Computed values

| Formula | Space group | System | Theory | Remark | Result | measured |
|---|---|---|---|---|---|---|
| V3Nb2Cu15S20 | P-42m, no. 111 | - | r²SCAN shifted to the HSE06 gap | - | calculated onset–gap separation (E_onset − E_gap) 0.51 eV; photon energy at which the direct absorption coefficient reaches 10 μm⁻¹ 2.75 eV; direct-transition absorption coefficient α(589 nm) 0.00 per μm; ideal PCE at 0.5 μm absorber thickness (direct transitions only) 9.0 % | - |
| ordered Cd0.5Zn0.5Te | Cm, no. 8 | native cadmium interstitial, in the growth limit that most favours this defect | r²SCAN+rVV10 with HSE06 band edges | - | E_form (EF at midgap) 1.76 eV | - |
| LaSi2 contact to SiGe(110) | - | - | r2SCAN meta-GGA | - | energy per unit interface area 0.87 J/m2 | - |
| BaRbCl3 | P4/mbm, no. 127 | - | vdW-DF-cx | - | calculated VBM–CBM gap 4.54 eV | - |
| Ag3NSeO3 | R3c, no. 161 | at 300 kelvin | r2SCAN meta-GGA | - | single-grain lattice thermal conductivity κl (a axis, 100 nm grain) 0.77 W/(m K); intragrain lattice thermal conductivity along b for a grain size of 100 nm 0.77 W/(m K); c-axis lattice thermal conductivity of a single 100 nm grain 0.85 W/(m K) | - |
| Ca3Ga3Si2 | Cmcm | - | r2SCAN meta-GGA | - | ε2 at 0.5 eV excluding the intraband (Drude) term 18; ε2 at 0.75 eV excluding the intraband (Drude) term 22; ε2 at 1 eV excluding the intraband (Drude) term 18; ε2 at 1.25 eV excluding the intraband (Drude) term 20; ε2 at 1.5 eV excluding the intraband (Drude) term 16; ε2 at 2 eV excluding the intraband (Drude) term 15 | - |
| SrCaF4 | R-3m | at 300 K | r2SCAN meta-GGA | - | κL along a 5.2 W/(m K); lattice thermal conductivity along the b axis 5.2 W/(m K); c-axis lattice thermal conductivity 5.1 W/(m K) | SrCaF4 (alloy, Fm-3m): thermal conductivity = 3.38 W/(m K) (295 K) |
| SnP2O6F2 | P-3, no. 147 | - | r²SCAN and r²SCAN+rVV10 | - | static εr 4.8 | - |
| ordered KAl0.5Ga0.5Se2 | P1, no. 1 | - | PBEsol+D3(BJ) | doubtful: it includes the strain energy of another functional's geometry | E_rel (reference: C2 ordering, 100% unlike pairs) -1.172 meV per atom | - |
| MoLiFr2I6 | Fm-3m, no. 225 | - | r²SCAN+U+rVV10 shifted to the HSE06 gap | - | RI (long-wavelength limit) 2.09; high-frequency dielectric constant 4.37; refractive index n (λ = 589 nm) 2.21; photon energy at which the direct absorption coefficient reaches 1 μm⁻¹ 2.93 eV; calculated onset–gap separation (E_onset − E_gap) 0.50 eV; photon energy at which the direct absorption coefficient reaches 10 μm⁻¹ 3.16 eV | - |
| AlP3N3HBr4Cl6 | P-1, no. 2 | - | r²SCAN+rVV10 | - | H 1s electron count per atom (filled states) 0.4; normalized first moment of the occupied H 1s projected density of states about the VBM -8.13 eV; Br 4p electron count per atom (filled states) 5.5; normalized first moment of the occupied Br 4p projected density of states about the VBM -0.93 eV; Cl 3p electron count per atom (filled states) 5.1; normalized first moment of the occupied Cl 3p projected density of states about the VBM -3.46 eV | - |
| FeCr2S4 | C2/m | - | r2SCAN meta-GGA | - | density of states within about 0.2 eV of the Fermi energy 0.598 states/eV per atom | - |